DFT-r2SCAN predicts that Al2 Au1 Cu1 (P3m1) (remark: doubtful) has a density of electronic states g(E) within roughly 0.2 eV on either side of the Fermi level of 0.251 states/eV per atom.
DFT-PBE predicts that Ag1 Ga1 (P6̄m2) (remark: doubtful) has a density of electronic states g(E) within roughly 0.2 eV on either side of the Fermi level of 0.245 states/eV per atom.
r2SCAN+SOC predicts that cubic Laves phase LaRh₂ has a density of electronic states g(E) within roughly 0.2 eV on either side of the Fermi level of 0.473 states/eV per atom.
DFT-r2SCAN predicts that Cu1 Ru3 (P6̄m2) has a density of electronic states g(E) within roughly 0.2 eV on either side of the Fermi level of 0.714 states/eV per atom, a ⟨vF⟩ of 5.223 10⁵ m/s, an isotropically averaged Drude plasma energy of 6.731 eV, a Drude ħω_p (ab-plane component) of 7.343 eV, a Drude plasma energy ħω_p along the c axis of 5.300 eV and a mean ρ0 × λ over crystal directions of 6.402 10⁻¹⁶ Ω m².
DFT-PBE gives B2 CoAl a density of electronic states g(E) within roughly 0.2 eV on either side of the Fermi level of 0.453 states/eV per atom and a ⟨vF⟩ of 3.062 10⁵ m/s.
revTPSS gives rock-salt ScBi (Fm-3m) a density of electronic states g(E) within roughly 0.2 eV on either side of the Fermi level of 0.193 states/eV per atom, a ⟨vF⟩ of 6.601 10⁵ m/s, a G_VRH of 33.18 GPa, a Hill Young's modulus EH of 84.71 GPa, a C11 of 150.6 GPa and a C12 of 19.44 GPa.
DFT-PBE predicts that AlB2-type TaB₂ has a density of electronic states g(E) within roughly 0.2 eV on either side of the Fermi level of 0.355 states/eV per atom and a ⟨vF⟩ of 8.445 10⁵ m/s.
DFT-PBEsol gives Ru1 Si1 V1 (F4̄3m) a density of electronic states g(E) within roughly 0.2 eV on either side of the Fermi level of 1.574 states/eV per atom, a ⟨vF⟩ of 2.286 10⁵ m/s, a G_VRH of 38.61 GPa, a Hill Young's modulus EH of 108.8 GPa, a C11 of 237.7 GPa and a C12 of 179.8 GPa.
DFT-PBEsol gives Te1 Y1 (P6̄m2) (biaxially strained by +2.25% in the (0001) plane) a density of electronic states g(E) within roughly 0.2 eV on either side of the Fermi level of 1.365 states/eV per atom, a ⟨vF⟩ of 2.644 10⁵ m/s, a strain energy Es of 9.249 meV atom⁻¹ and an average in-plane normal stress (+ tensile, − compressive) of 2.215 GPa.
DFT-PBE predicts that Pt2 Si1 (I4/mmm) has a density of electronic states g(E) within roughly 0.2 eV on either side of the Fermi level of 0.254 states/eV per atom and a ⟨vF⟩ of 10.45 10⁵ m/s.
DFT-PBEsol predicts that AlB2-type TiB2 (P6/mmm) has a density of electronic states g(E) within roughly 0.2 eV on either side of the Fermi level of 0.130 states/eV per atom, a G_VRH of 269.3 GPa, a Hill Young's modulus EH of 604.1 GPa, a C11 of 675.6 GPa, a C12 of 71.59 GPa and a C13 of 112.3 GPa. In the lab, TiB2 (P6/mmm) shows a shear modulus of 238 GPa (typical polycrystalline ceramic, density 4.48 g/cm3), a Young's modulus of 510 GPa (fibre), a C11 of 660 GPa (single crystal, dynamic resonance), a C12 of 56.5 GPa (single crystal, 300 K, rectangular parallelepiped resonance) and a C13 of 99 GPa (hexagonal).
DFT-PBE predicts that Al (I4₁/amd) has a density of electronic states g(E) within roughly 0.2 eV on either side of the Fermi level of 0.487 states/eV per atom and a ⟨vF⟩ of 13.93 10⁵ m/s.